Simulation summary

1. hexagonal BaAg₄Sn₆ (space group P6̄m2): DFT-r2SCAN Ba-site Vzz -1.60 ×10²¹ V/m², quadrupole asymmetry parameter for barium 0.00, Ba quadrupolar coupling constant CQ (absolute value) 9.16 MHz, highest Ba NQR frequency 4.58 MHz
2. triclinic LaLu₃S₈ (space group P1): r2SCAN+rVV10 formation energy per atom -2.0 eV/atom
3. MgFe(CO3)2 (space group P-1), (1-11) surface, ending in 2 O over MgFeC2O2, from the bulk band edges: r2SCAN+U surface electron affinity χ 2.6 eV
4. Fr2Ag3Cl5 (space group C2/m), on the lattice of Fr2Na3Cl5: DFT-PBEsol computed Eg 1.9 eV
5. orthorhombic ZrTa₅ (space group Cmmm): DFT-r2SCAN volume per atom 19 Å3/atom
6. cubic Rb₃NiH₆ (space group Fm3̄m): MACE-MPA-0 (machine-learned potential) (remark: without LO-TO splitting) highest phonon wavenumber at q = 0 (without LO–TO splitting) 1484 1/cm
7. Mg3Al2N4 (space group C2/c), at 600 K: DFT-r2SCAN upper cut-off frequency enclosing 50% of the integrated spectral thermal conductivity κ(ω) 102 1/cm, upper cut-off frequency enclosing 90% of the integrated spectral thermal conductivity κ(ω) 354 1/cm
8. rhombohedral Y₂CSe (space group R3̄m): DFT-r2SCAN K/G 1.41, P-wave velocity VP 6.03 km s⁻¹, transverse elastic wave velocity vt 3.64 km s⁻¹, mean sound speed 4.03 km s⁻¹, characteristic Debye temperature Θ 440 K, minimum lattice thermal conductivity 1.0 W/mK
9. triclinic SrS₂O₇ (space group P1̄), hole transport: HSE06 + spin-orbit coupling (remark: The holes are so heavy that they may hop rather than move in bands, which the calculation assumes) S at carrier concentration 1e+18 cm⁻³ and T = 600 K 830 uV/K, S at carrier concentration 1e+19 cm⁻³ and T = 600 K 632 uV/K, S at carrier concentration 1e+20 cm⁻³ and T = 600 K 433 uV/K, S at carrier concentration 1e+21 cm⁻³ and T = 600 K 233 uV/K
10. tetragonal C₂₉H₃₂N₄O₄ (space group I4̄): r2SCAN+rVV10 O-site Vzz 17.7 ×10²¹ V/m², quadrupole asymmetry parameter for oxygen 0.85, O quadrupolar coupling constant CQ (absolute value) 10.9 MHz, highest O NQR frequency 2.96 MHz, N-site Vzz -8.67 ×10²¹ V/m², quadrupole asymmetry parameter for nitrogen 0.27
11. orthorhombic Sc₂Ru₂In (space group Immm): DFT-r2SCAN ħω_p 3.88 eV, Fermi velocity vF (rms) 4.78 ×10⁵ m/s, ρ0 × λ 16.6 ×10⁻¹⁶ Ω m², min. plasma freq. 3.47 eV, highest plasma frequency ωp in any direction 4.16 eV, ρλ along the most favorable axis 15.2 ×10⁻¹⁶ Ω m²
12. Ba2MgC6O6N6 (space group R-3): a hybrid's calculation of manganese's light (HSE06 ΔSCF on r2SCAN+U's structure, scaled to measurement) Eem(Mn²⁺) 2.01 eV
13. orthorhombic YbMgGe (space group Pnma): DFT-r2SCAN real permittivity ε′ at 633 nm 16, dielectric loss factor ε″ at 633 nm wavelength 22
14. K2SiP2 (space group Ibam): DFT-HSE06 computed Eg 2.0 eV
15. columbite-type CdV₂O₆: r2SCAN shifted to the HSE06 gap threshold energy for direct absorption of 1 per micrometer 3.75 eV, computed offset of the absorption onset above the band gap 0.05 eV, threshold energy for direct absorption of 10 per micrometer 3.88 eV, α_dir(589 nm) 0.00 per μm, maximum theoretical PV efficiency for a 0.5-micrometer-thick absorber (direct absorption only) 0.4 %
16. Bi2Se2S (space group R-3m): r2SCAN+rVV10 298 K rms displacement ⟨u_c²⟩^(1/2) of bismuth atoms 0.123 Å, u_rms,⊥c(Bi, 298 K) 0.104 Å, 298 K rms displacement ⟨u_c²⟩^(1/2) of selenium atoms 0.109 Å, u_rms,⊥c(Se, 298 K) 0.107 Å, 298 K rms displacement ⟨u_c²⟩^(1/2) of sulfur atoms 0.113 Å, u_rms,⊥c(S, 298 K) 0.112 Å
17. rhombohedral CdZn₅S₆ (space group R3): GLLB-SC computed Eg 3.4 eV
18. monoclinic Mg₈Pd₂Ga (space group Cm): DFT-r2SCAN Ga-site Vzz 2.60 ×10²¹ V/m², quadrupole asymmetry parameter for gallium 0.57, Ga quadrupolar coupling constant CQ (absolute value) 10.7 MHz, highest Ga NQR frequency 5.65 MHz
19. monoclinic Ag₂HgSiTe₂Se₂ (space group C2), electrons in the conduction band: HSE06 + spin-orbit coupling peak thermoelectric power factor per relaxation time at 300 K 4.7 ×10¹⁰ W/(m K² s), peak thermoelectric power factor per relaxation time at 600 K 16 ×10¹⁰ W/(m K² s), peak thermoelectric power factor per relaxation time at 900 K 29 ×10¹⁰ W/(m K² s)
20. amorphous Al₀.₃₈Hf₀.₃₃Si₀.₂₉O₀.₈₁N₀.₆₆: r2SCAN+rVV10 (remark: a learned potential made the glass) material density 5.679 g/cm³, Young's modulus 169 GPa, average coordination number of the cations 4.83, mean bond distance 1.939 Å, ΔEf -2.39 eV/atom
21. monoclinic Na₂CaHfTe₄ (space group P2/m), at 2 GPa: DFT-r2SCAN lowest zone-centre optic mode frequency (negative when imaginary) 50.49 1/cm
22. hexagonal CaZnGe(101̄0) surface (space group P6̄2m), 11.9 Å film: HISS computed Eg 0.0 eV
23. MoRu6Al5 (space group Immm), (001) surface, ending in Ru2Al2 over MoRu2Al: DFT-r2SCAN surface relaxation Δz of the outer Al atoms (relative to the slab center, outward positive) -0.02 Å, surface relaxation Δz of the outer Ru atoms (relative to the slab center, outward positive) -0.05 Å
24. trigonal CoC₆N₆H₃ (space group P3̄1m): DFT-r2SCAN modulus of elasticity in shear 26.6 GPa, Young's modulus 68.6 GPa, Poisson's ratio 0.29, D_calc 1.82 g/cm³, bulk modulus under hydrostatic loading 39.9 GPa, universal anisotropic index 20
25. monoclinic Sc₆Sb₂AsSe₃ (space group C2/m): DFT-r2SCAN scandium 3d density of states at the Fermi energy per eV per scandium atom 0.73, antimony 5s density of states at the Fermi energy per eV per antimony atom 0.004, antimony 5p density of states at the Fermi energy per eV per antimony atom 0.094, arsenic 4s density of states at the Fermi energy per eV per arsenic atom 0.003, arsenic 4p density of states at the Fermi energy per eV per arsenic atom 0.038, selenium 4p density of states at the Fermi energy per eV per selenium atom 0.057
26. Ti6NS2 (space group C2/m): DFT-r2SCAN formation energy per atom -1.3 eV/atom
27. trigonal KCaYBr₆ (space group P3̄1c): DFT-HSE06 computed Eg 5.7 eV
28. hexagonal CaBeSi(101̄3) surface (space group P6₃/mmc): DFT-r2SCAN surface energy 1.2 J/m^2
29. orthorhombic FeCoNi₆ (space group Cmcm), +0.5% biaxial strain in the (010) plane: PBEsol+DMFT maximum PM-phase persistent d-shell moment 2.552 μB, highest instantaneous on-site magnetic moment of the d electrons 2.768 μB
30. orthorhombic PbZrO₃ (space group Amm2): DFT-r2SCAN K 132 GPa; vs measured: PbZrO3 (orthorhombic perovskite, Pbam): bulk modulus = 154 GPa
31. LiMgPdSn-type MnFeCoGa: r2SCAN + spin-orbit coupling m_orb(Co) for M ∥ [1 1̄ 1] 0.055 μB, m_orb(Co) for M ∥ [110] 0.056 μB
32. BaZn3Al2 (space group P6/mmm), spin-orbit: if heavy: DFT-r2SCAN phonon-limited resistivity at 300 K along the most conductive direction (r2SCAN, with any spin-orbit correction) 17.67 micro-ohm cm, maximum-to-minimum directional resistivity ratio from r2SCAN with any spin-orbit coupling correction 1.44, phonon contribution to the resistivity at 77 K from Ziman's formula with the r2SCAN functional and any spin-orbit coupling (SOC) correction 4.12 micro-ohm cm, phonon-limited TCR at 300 K (r2SCAN, including any SOC correction) 0.354 % per K, r2SCAN Drude scattering time τ of electrons at 300 K, including any SOC correction 9.3 fs, plasma frequency (r2SCAN, with any SOC correction) 4.88 eV